How well do first-principles methods describe VCl3 (R-3)?

Density: calculated: r2SCAN+rVV10 2.92 g/cm³; rev-vdW-DF2 2.99 g/cm³; r2SCAN meta-GGA 2.62 g/cm³; PBE+D3(BJ) 2.976 g/cm³ | expt.: 2.87 g/cm³ (X-ray density); 2.82 g/cm³ (293 K, pyknometry)
Lattice constant c: calculated: GGA-PBE 20.1 Å; r2SCAN meta-GGA 18.12 Å; HSEsol 18.9 Å; r2SCANh 18.17 Å; DFT-LDA 16.76 Å; vdW-DF2 17.65 Å; PBE+D3(BJ) 17.27 Å; PBE0 20.22 Å; optB88-vdW 17.24 Å; HSE06 hybrid DFT 20.21 Å; GGA-PBEsol 18.27 Å; HSE06+D3 17.26 Å; rVV10 17.15 Å; revPBE+D3 17.06 Å | expt.: 17.45 Å (hexagonal, 298 K); 17.34 Å (FeCl3 type, X-ray powder diffraction)
Volume: calculated: PBE0 27.55 Å³/atom; DFT-LDA 20 Å³/atom; BEEF-vdW 25.79 Å³/atom; rVV10 22.26 Å³/atom; MACE-MPA-0 (a learned potential that was trained on PBE), at its own relaxed structure and not DFT's 25.45 Å³/atom; GGA-PBE 28.31 Å³/atom; r2SCAN0 24.67 Å³/atom; GGA-PBEsol 23.04 Å³/atom; vdW-DF2 24.27 Å³/atom; HSE06 hybrid DFT 27.56 Å³/atom; MS2 24.77 Å³/atom; r2SCAN+rVV10 22.93 Å³/atom; r2SCAN meta-GGA 24.49 Å³/atom; LAK 23.3 Å³/atom | expt.: 22.62 Å³/atom (diffraction)
Cohesive energy: calculated: r2SCAN+rVV10 3.91 eV/atom; r2SCAN meta-GGA 3.76 eV/atom | expt.: 3.76 eV per atom (heats of formation)
Lattice constant a: calculated: rVV10 5.998 Å; MS2 6.091 Å; LAK 6.116 Å; vdW-DF-cx 5.917 Å; PBE0 6.145 Å; GGA-PBEsol 5.91 Å; DFT-LDA 5.783 Å; r2SCAN meta-GGA 6.125 Å; GGA-PBE 6.247 Å; optB88-vdW 5.973 Å; vdW-DF3-opt2 5.92 Å; HSE06 hybrid DFT 6.147 Å; HSE06+D3 6.017 Å; rev-vdW-DF2 5.935 Å | expt.: 6.02 Å (DO5); 6.045 Å (hexagonal, 298 K); 6.012 Å (BiI3 type); 6.01 Å (FeCl3 type, X-ray powder diffraction)
Formation energy: calculated: DFT-LDA -1.439 eV/atom; GGA-PBE -1.301 eV/atom; vdW-DF2 -1.542 eV/atom; vdW-DF-cx -1.413 eV/atom; HSE06 hybrid DFT -1.696 eV/atom; MS2 -1.549 eV/atom; GGA-PBEsol -1.312 eV/atom; r2SCAN+D4 -1.686 eV/atom; rev-vdW-DF2 -1.426 eV/atom; r2SCAN meta-GGA -1.637 eV/atom; vdW-DF3-opt2 -1.454 eV/atom; r2SCAN+U+rVV10 -1.499 eV/atom; BEEF-vdW, with its ensemble's spread -1.404 eV/atom; HSE06+D3 -1.696 eV/atom | expt.: -134 kcal/mol, or -1.45 eV/atom (formation enthalpy, 298 K)